| formula | symmetry | case | method | mean atomic volume [Å³/atom] | observed |
|---|---|---|---|---|---|
| LuCuO2 | R-3m | - | HSE06 | 14.8 | - |
| CsSbN2 | Fd-3m | at 2 GPa | PBEsol | 21.5 | - |
| Ce7Ir3 | P63mc | - | r2SCAN | 26.7 | - |
| AgNi4S8 | F-43m | - | r2SCAN | 17.3 | - |
| BiFeTaO6 | P42nm | - | r2SCAN+U | 12.4 | - |
| SrNi9P5 | P63/mmc | - | r2SCAN | 12.9 | - |
| RhPtCuAl | F-43m | - | r2SCAN | 13.3 | - |
| Ba3Co4Si16 | I4/mmm | - | r2SCAN | 17.2 | - |
| Ba4AcS5 | I4/m | - | r2SCAN+rVV10 | 31.4 | - |
| AgBSi4N4 | P-43m | - | BLYP | 30.7 | - |
| LaZn4Ga2 | Cmmm | - | r2SCAN | 18.0 | - |
| V2MoO8 | C2/m | at 6 GPa | PET-OMAD-S (machine-learned potential) | 12.0 | V2MoO8 (Cmm2) at ambient pressure: volume 13.18 Å³/atom (diffraction) |
| Li2MgSiS4 | I-4 | - | r2SCAN | 20.2 | - |
| Ca3Ni3Cu | Cmcm | - | r2SCAN | 19.1 | - |
| La2Ni2Zn | Immm | - | PET-OMat-S (machine-learned potential) | 20.6 | - |
| HfTiNi2 | P21/m | - | SevenNet-l3i5 (machine-learned potential) | 14.9 | - |
| Ti3PdN | Pm-3m | - | r2SCAN | 13.7 | - |
| Ba8In2Al | Immm | - | r2SCAN | 44.1 | - |
| SrPtSi3 | Fmm2 | - | SG4 | 18.1 | - |
| C7H7CaNO6 | C2/c | - | r2SCAN+rVV10 | 10.1 | - |
| AgCdSeF | P4/nmm | - | r2SCAN | 17.7 | - |
| GdB6O9(OH)3 | R3c | - | r2SCAN | 9.7 | - |
| Sc2Mg2Pd | I4/mmm | - | r2SCAN | 21.1 | - |
| perovskite-type YRh3B | - | - | PBEsol | 14.3 | volume 14.44 Å³/atom (diffraction) |